Simulation summary

Task: estimate the r²SCAN result for ordered Hf0.5Ti1.5Sn in P-6m2.
Answer: atomic volume 19 A^3/atom

Q: What does r2SCAN+rVV10 give for potassium hydrogen sulfate (KHSO4) in P21/c?
A: The atomic volume is 13 A^3/atom.
Experiment gives KHSO4 (Pbca) a volume of 13.96 Å³/atom (294 K, diffraction).

Q: What does PBE+D3(BJ) give for zinc-blende ZnS in F-43m (-1.6% uniaxial strain along [111])?
A: The atomic volume is 20 A^3/atom.
When unstrained ZnS (F-43m) is measured, the volume is 19.84 Å³/atom (diffraction).

Task: estimate the GGA-PBE result for titanium aluminide (TiAl) in I41/amd.
Answer: atomic volume 16 A^3/atom